Calculated properties

1. FeOCl-type titanium nitride bromide, interstitial bromine, in equilibrium with the phases into which the crystal would decompose: r2SCAN+rVV10 with HSE06 band edges formation energy with Fermi level at valence band top (charge +1) 1.69 eV, formation energy with Fermi level at valence band top (charge 0) 2.97 eV, formation energy with Fermi level at valence band top (charge -1) 3.87 eV
2. Pb₃C₂Ge [Imm2]: LDA volume 20.6 Å³ per atom
3. ScPd₃Al₂ [P4/mmm]: r2SCAN states at the Fermi level 0.42 per eV per atom
4. GaAl2N3 [P63mc]: HSE06 calculated smallest direct gap 4.629 eV; vs measured: GaAl2N3 (alloy, P63mc): band gap = 4.87 eV (film, optical transmittance and reflectance)
5. Li2SnSe3 [Cc], Li migration by the interstitial mechanism, charge: 1, path: the easiest: HSE06 on a learned potential's paths migration barrier 0.31 eV
6. Mo₂NiB₂ (molybdenum nickel boride) [Immm]: r2SCAN plasma energy 3.4 eV, root mean square Fermi speed 0.37 ×10⁶ m/s, states of both spins at Fermi level 0.32 per eV per atom, electron phonon coupling lambda 0.25, transport electron phonon coupling 0.26, phonon energy below which half of the transport coupling lies 27 meV
7. Mg₂Ir₂Ga₃ [C2/m]: r2SCAN nearest neighbours (Ir–Ga) 2.46 Å, nearest neighbours (Mg–Ir) 2.74 Å
8. cubic calcium hexafluorozirconate: r2SCAN density 2.63 g/cm³, energy above competing phases 37 meV/atom, cohesive energy 5.72 eV/atom
9. AgScSe₂ (101̄0) surface [P3̄m1], top layer Se, then AgSc: r2SCAN surface energy 0.59 J/m²
10. Fe5Ga [C2/m]: r2SCAN lowest optical phonon at the zone centre (negative if imaginary) 130.7 cm⁻¹
11. HfFeB4 [Cmmm]: GAM volume 8.2 Å³ per atom
12. Sr₂PdO₃(101) deposited on WSe₂(0001): r2SCAN+rVV10 work of separation 0.475 J/m², shortest distance across 3.07 Å, interface dipole -1.69 eV
13. VW₃Mo₄ [Pmmm]: r2SCAN states at the Fermi level 0.47 per eV per atom
14. moganite-type aluminum orthophosphate, at 300 K: r2SCAN cubic forces at classical thermal displacements percent of harmonic 13
15. Cr4SnSe8 [F-43m], at 300 K: r2SCAN cubic forces at classical thermal displacements percent of harmonic 18, four phonon percent of heat carrying phonons scattering 3, tunnelling percent of conductivity 2
16. MgInAlF6 [P312], at 300 K: r2SCAN lattice thermal conductivity (a) 1.9 W/(m K), lattice thermal conductivity (b) 1.9 W/(m K), lattice thermal conductivity (c) 0.44 W/(m K)
17. NbAl [P2₁/m]: PET-OMAD-S (machine-learned potential) bulk modulus 138 GPa
18. Ti₆ZnAl [P4/mmm]: r2SCAN bulk modulus 108 GPa
19. Ag2Au3Zn3 [P4mm], (102) surface: PBEsol surface energy 1.15 J/m²
20. YCu₂O₄ [C2/c], at 600 K: r2SCAN frequency below which heat is carried in 100 nm grains (50%) 96 cm-1, frequency below which heat is carried in 100 nm grains (90%) 215 cm-1
21. RuGa2 [Fddd], +2% biaxial strain in the (100) plane: PBEsol lowest optical phonon at the zone centre (negative if imaginary) 85.00 cm⁻¹
22. K₂GeAs₂ [Ibam]: r2SCAN+rVV10 mean Bader charge (K) 0.78 e, mean Bader charge (Ge) 0.42 e, mean Bader charge (As) -0.99 e
23. CsMoP2O7 [P21/c]: r2SCAN+U electron density of states mass 6.2 m_e, effective density of conduction states at 300 K 3.8e+20 per cm³, distance to the next conduction band of its spin 0.00 eV, hole mass 8.3 m_e, hole density of states mass 13 m_e, effective density of valence states at 300 K 1.2e+21 per cm³
24. LiUF₅ [I4₁/a]: r2SCAN+U volume 12.8 Å³ per atom; vs measured: volume = 12.83 Å³/atom (100 K, diffraction)
25. Ca₂Pt₃InSi₄ [P4̄m2]: r2SCAN bulk modulus 122 GPa
26. Ni2Ru3Rh6 [P-1], 99Ru Mössbauer spectrum: r2SCAN mean isomer shift against Ru metal 0.00 mm/s
27. YBiV₂O₈ [I4̄m2], electron transport: r2SCAN+SOC highest power factor over relaxation time (300 K) 16 ×10¹⁰ W/(m K² s), highest power factor over relaxation time (600 K) 25 ×10¹⁰ W/(m K² s), highest power factor over relaxation time (900 K) 27 ×10¹⁰ W/(m K² s)
28. ZrTi₃N₃ [C2/m]: linear response in r2SCAN electron-phonon coupling λ 0.46
29. CaAuZn₂Sn [I4mm]: HSE06 (remark: doubtful: it includes the strain energy of another functional's geometry) formation energy -0.41 eV per atom
30. MgCuIn₂ [Cmcm]: r2SCAN colour CIELAB (L*) 88, colour CIELAB (a*) -1, colour CIELAB (b*) -4, colour CIELAB (C*) 4
31. Rb₂HgO₂ [I4/mmm], electron transport: r2SCAN+SOC Seebeck coefficient at 300 K (doping 1e+18 per cm³) -634 μV/K, Seebeck coefficient at 300 K (doping 1e+19 per cm³) -436 μV/K, Seebeck coefficient at 300 K (doping 1e+20 per cm³) -244 μV/K, Seebeck coefficient at 300 K (doping 1e+21 per cm³) -82 μV/K
32. ScIn3S6 [R-3], +0.5% biaxial strain in the (10-10) plane: HSE06 calculated smallest direct gap 2.174 eV